DFT results

crystal & lab value & functional & calculated electronic band gap [eV] \\
\hline
orthorhombic magnesium silicon nitride & band gap 5.6 eV (wurtzite-type superstructure, orthorhombic, powder, X-ray absorption and emission spectroscopy) & TASK & 5.95 \\